DFT results

## LaOBr in P4/nmm
HSEsol results
formation energy per atom: -3.23 eV per atom

## AcBiO3 in P4/nmm
r2SCAN+rVV10 results
formation energy per atom: -2.48 eV per atom

## 1T-TiS2 in P-3m1
r2SCAN+rVV10 results
formation energy per atom: -1.51 eV per atom
lab value: formation enthalpy = -407 kJ/mol (powder, thermochemical tables of Kubaschewski et al.)

## CsCl-type YIn
r²SCAN results
formation energy per atom: -0.61 eV per atom

## MgAuGa in Pnma
r²SCAN results
formation energy per atom: -0.44 eV per atom

## CaPb$_{3}$I$_{8}$ in P$\bar{3}$m1, sheet, 1 layer
PBE+D3(BJ) results
formation energy per atom: -1.12 eV per atom

## defect chalcopyrite zinc gallium sulfide
vdW-DF3-opt2 results
formation energy per atom: -0.78 eV per atom

## TmCuAs2 in P4/nmm
PBE results
formation energy per atom: -0.79 eV per atom

## lanthanum trifluoride (LaF$_{3}$) in P6$_{3}$cm
r²SCAN results
formation energy per atom: -4.51 eV per atom
lab value: LaF3 (P-3c1): formation enthalpy = -421 kcal/mol (298 K)

## MgBe$_{2}$H$_{6}$ in C2/m
HSE06 results
formation energy per atom: -0.07 eV per atom

## Na$_{5}$LiS$_{3}$ in Imm2
PBEsol results
formation energy per atom: -1.09 eV per atom

## AlSb3O8 in C2
r2SCANh results
formation energy per atom: -1.75 eV per atom

## Sr$_{2}$NbSbO$_{6}$ in R$\bar{3}$
r²SCAN results
formation energy per atom: -2.64 eV per atom

## Na$_{5}$Li$_{4}$Ta$_{3}$S$_{12}$ in Pmn2$_{1}$
r²SCAN results
formation energy per atom: -1.35 eV per atom

## InTaCl$_{8}$ in P2
PBE+D3(BJ) results
formation energy per atom: -1.30 eV per atom

## Ni$_{5}$Sb in C2/m
r²SCAN results
formation energy per atom: -0.02 eV per atom

## Na$_{6}$SnSb in P$\bar{3}$m1
r²SCAN results
formation energy per atom: -0.37 eV per atom

## LaPtSb in P6$_{3}$mc
r²SCAN results
formation energy per atom: -1.34 eV per atom

## SrSn$_{3}$F$_{8}$ in P4mm
r2SCAN+rVV10 results
formation energy per atom: -2.87 eV per atom

## NbSiP in P4/nmm
r²SCAN results
formation energy per atom: -0.72 eV per atom

## MoN in I4/mmm
PET-MAD-S 1.6 (machine-learned potential) results
remark: doubtful: it includes the strain energy of another functional's geometry
formation energy per atom: -0.25 eV per atom
lab value: MoN (phase not stated): formation enthalpy = -17 kcal/mol

## Zn$_{6}$GeO$_{8}$ in Fm$\bar{3}$m
r²SCAN results
formation energy per atom: -1.61 eV per atom

## K$_{2}$ZrWO$_{6}$ in Fm$\bar{3}$m
r²SCAN results
formation energy per atom: -2.77 eV per atom

## cesium hexabromopalladate (Cs$_{2}$PdBr$_{6}$) in I4/mmm
optB86b-vdW results
formation energy per atom: -1.02 eV per atom

## NaMn$_{2}$Br$_{6}$ in C2/m
PBE results
formation energy per atom: -0.90 eV per atom

## YbCuGe in P63/mmc
r²SCAN results
formation energy per atom: -0.61 eV per atom

## YbMgGa in P$\bar{6}$2m
r²SCAN results
formation energy per atom: -0.46 eV per atom

## Ga$_{2}$GeI$_{2}$ in P3m1
r2SCAN+rVV10 results
formation energy per atom: -0.15 eV per atom

## NbRhCo2 in P4/mmm
PBE results
remark: doubtful: it includes the strain energy of another functional's geometry
formation energy per atom: -0.23 eV per atom

## delafossite LaCuO$_{2}$
r2SCAN+D4 results
formation energy per atom: -2.51 eV per atom

## RuMo2Se4 in P-1
PBEsol results
formation energy per atom: -0.60 eV per atom

## BiHf2TaO8 in P1
r²SCAN results
formation energy per atom: -3.02 eV per atom